| Element | Ionization energy (kJ/mol) |
|---|---|
| cerium | 534 |
| osmium | 814 |